hexagonal lanthanum oxide, Zr(La)-Al(La) associate | HSE06 (remark: the host may rearrange around Al_La–Zr_La(+2)) | charge-state transition level (2+/1+) referenced to the VBM: 0.55 eV | charge-state transition level (2+/1+) under the CBM: 4.75 eV
AuPtPdLa₂ in #11 | r2SCAN | unscreened Drude plasma energy: 3.05 eV | lowest principal unscreened plasma frequency: 2.47 eV | lowest plasmon frequency: 10.79 eV | percentage of solar radiation absorbed by an opaque slab: 46 % | T_lum (film thickness 10 nm): 30 % | width of the hyperbolic frequency range: 0.00 eV
Mg5Te4S in P3m1 | r2SCAN and r2SCAN+rVV10 | highest longitudinal-optic (LO) polar mode frequency: 389 1/cm
Cd4MgHgSe4Te2 in Pmn21, 2 + 2 superlattice | PBEsol | direction-averaged hole mass mh (harmonic mean): 0.122 m_e
Sn₂AgNiLa in #129 | r2SCAN | shear modulus G: 38.7 GPa | modulus of elasticity in tension: 101 GPa | ν: 0.31 | density ρ: 8.15 g cm⁻³ | bulk modulus (K): 88.7 GPa | universal elastic anisotropy (AU): 0.33
Sn₂Bi₂Te₂Se₃ in #164 | HSE06+D3 | calculated smallest valence-to-conduction band separation at the same k-point: 0.15 eV | density ρ: 7.39 g cm⁻³ | energy relative to competing phases: 20 meV per atom
CaY3Mn4O12 in Pm | r2SCAN+U | ρλ figure of merit along the worst transport axis: 167 ×10⁻¹⁶ Ω m² | transport spin polarization: 100 %
ordered BeMg₀.₅Cd₀.₅Se₂ in #82 | HISS | θD^el: 318.1 K
zircon-type lanthanum vanadate | r2SCAN | band gap Eg neglecting spin-orbit coupling (r2SCAN): 3.45 eV; vs lab value: LaVO4 (monoclinic monazite, P21/c): band gap = 3.4 eV (powder, 300 K, diffuse reflectance)
Nb2Pt3 in I4/mmm, on the lattice of Hf2Pt3 | SCAN+rVV10 | electronic density of states near the Fermi level (within about 0.2 eV): 0.863 states/eV per atom
ordered BaI₁.₅Br₀.₅ in #164 | HSE06+BSE | n(589 nm) with excitonic effects: 2.242
NbLuSr₂O₆ double perovskite | r2SCAN | phonon cut-off frequency ν_max: 792 1/cm | ⟨ωph⟩: 298 1/cm | TD derived from the average phonon frequency: 573 K | largest phonon band gap: 143 1/cm | ZPE: 55.5 meV per atom | heat capacity per unit mass at constant volume and 298 K: 0.379 J g⁻¹ K⁻¹
Ir3Zn2Ga in Cmmm | r2SCAN | R at λ = 450 nm: 45 % | R at λ = 550 nm: 41 % | R at λ = 633 nm: 38 % | R at λ = 650 nm: 38 %
Au₇Cu₂ in #189 | r2SCAN | unscreened Drude plasma energy: 7.26 eV | lowest principal unscreened plasma frequency: 6.71 eV | plasmonic quality factor −ε1/ε2 at 633 nm: 1.1 | percentage of solar radiation absorbed by an opaque slab: 23 % | T_lum (film thickness 10 nm): 40 % | width of the hyperbolic frequency range: 0.00 eV
PaTiCl6 in C2/m | r2SCAN+U+rVV10 | absolute difference between majority- and minority-spin VBM energies: 2.97 eV | spin splitting between the conduction band edges: 0.47 eV
RhSrBaGe in #160, (0001) in-plane biaxial strain of -1% | optB88-vdW | electronic density of states near the Fermi level (within about 0.2 eV): 0.993 states/eV per atom
MnSO4·4H2O in P21/c | r2SCAN+U+rVV10 | O 2p PDOS per atom integrated over occupied states: 5.0 | O 2p-band center vs. VBM (occupied states): -4.53 eV
BiBaKPoO₆ in #11 | r2SCAN | interband part of Im ε(ω) at a photon energy of 0.5 eV: 0.14 | interband part of Im ε(ω) at a photon energy of 0.75 eV: 14 | interband part of Im ε(ω) at a photon energy of 1 eV: 24 | interband part of Im ε(ω) at a photon energy of 1.25 eV: 7.3 | interband part of Im ε(ω) at a photon energy of 1.5 eV: 3.3 | interband part of Im ε(ω) at a photon energy of 2 eV: 2.1
BaHfP₂O₈ in #12, Nb(Hf) | DD-RSH-CAM | charge-state transition level (1+/0) referenced to the VBM: 4.71 eV | charge-state transition level (1+/0) under the CBM: 4.64 eV | charge-state transition level (0/1−) referenced to the VBM: 6.23 eV | charge-state transition level (0/1−) under the CBM: 3.12 eV | charge-state transition level (1−/3−) referenced to the VBM: 8.20 eV | charge-state transition level (1−/3−) under the CBM: 1.14 eV
UScCsSe₅ in #63 | HSE06 | calculated smallest valence-to-conduction band separation at the same k-point: 2.06 eV
CaTiTaIr2 in I-4m2 | r2SCAN | second-order elastic constant C11: 205 GPa | second-order elastic constant C12: 133 GPa | second-order elastic constant C13: 120 GPa | second-order elastic constant C33: 219 GPa | second-order elastic constant C44: 42.8 GPa | second-order elastic constant C66: 73.9 GPa
YNiAl in P-62m | HSE06 | calculated energy gap: 0.00 eV
MgBa₄Sb₃O₁₂ in #229 | r2SCAN | R at λ = 450 nm: 10 % | R at λ = 550 nm: 8 % | R at λ = 633 nm: 6 % | R at λ = 650 nm: 5 %
C26H18Br4CuN4O2 in P-1 | r2SCAN+rVV10 | C 2p PDOS per atom integrated over occupied states: 2.7 | C 2p-band center vs. VBM (occupied states): -5.46 eV | O 2p PDOS per atom integrated over occupied states: 4.1 | O 2p-band center vs. VBM (occupied states): -6.44 eV | Br 4p PDOS per atom integrated over occupied states: 5.3 | Br 4p-band center vs. VBM (occupied states): -2.34 eV
Co₃ZnF₈ in #21, at a temperature of 300 K | r2SCAN+U | intragrain lattice thermal conductivity along a for a grain size of 100 nm: 3.4 W m⁻¹ K⁻¹ | b-axis lattice thermal conductivity of a single 100 nm grain: 3.6 W m⁻¹ K⁻¹ | intragrain lattice thermal conductivity along c for a grain size of 100 nm: 2.9 W m⁻¹ K⁻¹
ZnPbF₆ in #148 | r2SCAN | square root of the per-axis mean-square displacement (MSD) of Pb at 0 K: 0.033 Å | square root of the per-axis mean-square displacement (MSD) of Zn at 0 K: 0.044 Å | square root of the per-axis mean-square displacement (MSD) of F at 0 K: 0.068 Å
potassium molybdate in #12, hole-type charge carriers | r2SCAN+SOC | Seebeck coefficient at room temperature and a carrier concentration of 1e+18 cm⁻³: 649 uV/K | Seebeck coefficient at room temperature and a carrier concentration of 1e+19 cm⁻³: 451 uV/K | Seebeck coefficient at room temperature and a carrier concentration of 1e+20 cm⁻³: 257 uV/K | Seebeck coefficient at room temperature and a carrier concentration of 1e+21 cm⁻³: 91 uV/K
PtHgCl₆ in #12, uniaxial [001] strain of -1.5% | rVV10 | frequency of the lowest Γ-point optical mode (negative values denote imaginary frequencies): 43.27 1/cm
La4Ni3Si in Pmm2 | r2SCAN | K0: 62 GPa
Bi4Si3O12 in I-43d, at 600 K | r2SCAN | phonon frequency below which 50% of the heat is carried: 32 1/cm | phonon frequency below which 90% of the heat is carried: 139 1/cm
NaGeAsO5 in C2/c | r2SCAN shifted to the HSE06 gap | direct-transition absorption onset at α = 1 × 10⁴ cm⁻¹: 4.41 eV | calculated absorption threshold measured from the band-gap energy: 0.56 eV | direct-transition absorption onset at α = 10 × 10⁴ cm⁻¹: 5.08 eV | direct-transition absorption coefficient α(589 nm): 0.00 per μm | ideal PCE at 0.5 μm absorber thickness (direct transitions only): 0.0 %
a-Ge₁₄Sb₁₆Te₁₇Se₅₃ | r2SCAN+rVV10 (remark: a learned potential made the glass; this method failed its lab check; its conductivities tend to be low) | thermal conductivity (Allen-Feldman, 100 K): 0.126 W m⁻¹ K⁻¹ | thermal conductivity (Allen-Feldman, 150 K): 0.132 W m⁻¹ K⁻¹ | thermal conductivity (Allen-Feldman, 200 K): 0.135 W m⁻¹ K⁻¹ | thermal conductivity (Allen-Feldman, 250 K): 0.136 W m⁻¹ K⁻¹ | thermal conductivity (Allen-Feldman, 400 K): 0.137 W m⁻¹ K⁻¹ | thermal conductivity (Allen-Feldman, 500 K): 0.138 W m⁻¹ K⁻¹